Calculated properties

compound; space group; functional; result; experiment
scandium platinum phosphide ScPtP; Pnma, no. 62; DFT (r2SCAN); "modulus of rigidity (G) 68.6 GPa; elastic modulus 179 GPa; Poisson's ratio 0.31; volumetric mass density 9.50 g/cc; bulk modulus 146 GPa; elastic anisotropy (universal index) 0.88"; -
Au-Zn compound Au3Zn2; Fdd2, no. 43; DFT (r2SCAN); "stiffness matrix element C44 44.0 GPa; stiffness matrix element C55 41.8 GPa; stiffness matrix element C66 22.9 GPa"; -
LiFeBr3; Ama2; hybrid DFT (HSE06); maximum magnitude of the atomic-sphere moment μ(Fe) 3.58 Bohr magnetons; -
Fe-Co compound Fe5Co3; Cmmm, no. 65; DFT (r2SCAN); net magnetization 2.39 μ_B/atom; -
Y-Cu-Au compound Y3CuAu3; Imm2, no. 44; DFT (r2SCAN); "ε2 at 3 eV excluding the intraband (Drude) term 5.7; ε2 at 5 eV excluding the intraband (Drude) term 5.7"; -
molybdenum pentachloride; P-1, no. 2; r²SCAN+U+rVV10; calculated direct gap Eg^dir 0.81 eV; -
calcium gold gallium germanide Ca2Au3GaGe4; P-4m2, no. 115; DFT (r2SCAN); "absolute value of eQV_zz/h at the gallium nucleus 23.0 MHz; frequency of the uppermost Ga NQR line 11.5 MHz"; -
bismuth selenoiodide; Pnma, no. 62; DFT (LDA); formation enthalpy -0.41 eV/atom; formation enthalpy = -103 kJ/mol, or -0.355 eV per atom (at 298 K, by electromotive force measurements)
InAgTeSe; Cc, no. 9; r²SCAN+rVV10 and r²SCAN; "stiffness matrix element C11 68.8 GPa; stiffness matrix element C12 32.9 GPa; stiffness matrix element C13 43.5 GPa; stiffness matrix element C22 70.5 GPa; stiffness matrix element C23 44.4 GPa; stiffness matrix element C33 58.6 GPa"; -
Mg-Pd-Zn compound Mg2Pd3Zn; Cmmm, no. 65; DFT (r2SCAN); "mean net atomic charge of Mg from Bader analysis 1.58 e; mean net atomic charge of Pd from Bader analysis -1.18 e; mean net atomic charge of Zn from Bader analysis 0.37 e"; -
YBr2F; P63/mmc, no. 194; r²SCAN+SOC; "energy separation of the spin-split valence bands 0.00 meV; k-linear spin-splitting coefficient of the valence band 0.00 eV Å; magnitude of the conduction-band spin splitting 0.00 meV; spin-splitting strength α in the conduction band 0.00 eV Å"; -
keithconnite (Pd20Te7); -; r²SCAN, harmonic; "highest phonon frequency calculated with r2SCAN 190 1/cm; r2SCAN frequency of the softest cell-doubling mode (imaginary shown as negative) 21 1/cm; first phonon band gap edge ratio from r2SCAN (upper/lower, 1 when there is no gap) 1; 1D u_rms(Te) at 0 K (r2SCAN) 0.0374 angstrom; centroid of the Te-projected phonon DOS calculated with r2SCAN 121 1/cm; ⟨F⟩_Te (r²SCAN) 125 N/m"; -